First-principles data

α-quartz SiO2 (P3121), at 4 GPa | Vashishta (force field) | cell volume per atom: 11.5 Å^3/atom [expt.: SiO2 (P3221) at ambient pressure: volume = 12.55 Å³/atom (diffraction)]
DyCuS2 (P3m1) | vdW-DF3-opt2 | cell volume per atom: 20.0 Å^3/atom [expt.: DyCuS2 (Pnma): volume = 20.95 Å³/atom (diffraction)]
trigonal Cu2S4Sb (P-3m1) | r2SCAN meta-GGA | cell volume per atom: 19.9 Å^3/atom
tetragonal AlBa2O6Ta (P4/mmm) | MACE-MPA-0 (machine-learned potential) | cell volume per atom: 13.4 Å^3/atom
hexagonal F14Rb2Ti3 (P-6) | r2SCAN+U | cell volume per atom: 17.4 Å^3/atom
tetragonal BGaP2 (P-4m2), external pressure of 1.5 GPa | DFT (PBE) | cell volume per atom: 15.7 Å^3/atom
PbMo6S8 (R-3) | DFT (PBE) | cell volume per atom: 19.2 Å^3/atom [expt.: volume = 18.63 Å³/atom (diffraction)]
trigonal Cl6Mo4Sn3Te8 (P312) | r2SCAN+rVV10 | cell volume per atom: 28.9 Å^3/atom
orthorhombic ordered YTe0.5Se1.5 (Imm2) | r2SCAN meta-GGA | cell volume per atom: 26.4 Å^3/atom
W2AgPt (Pmm2) | DFT (PBE) | cell volume per atom: 16.0 Å^3/atom
Rb3Pt2Sc3S10 (Cm) | r2SCAN+rVV10 | cell volume per atom: 25.1 Å^3/atom
CdIn2SnTe4 (I222) | r2SCAN+rVV10 | cell volume per atom: 30.2 Å^3/atom
fluorite-type AuGa2 | r2SCAN meta-GGA | cell volume per atom: 18.9 Å^3/atom [expt.: volume = 18.57 Å³/atom (diffraction)]
MnHfO3 (R-3c) | r2SCAN+U | cell volume per atom: 12.2 Å^3/atom
monoclinic BaP2Se4Si3 (C2) | r2SCAN+rVV10 | cell volume per atom: 24.7 Å^3/atom
HfTi2ZnB4 (Pmmm) | r2SCAN meta-GGA | cell volume per atom: 10.7 Å^3/atom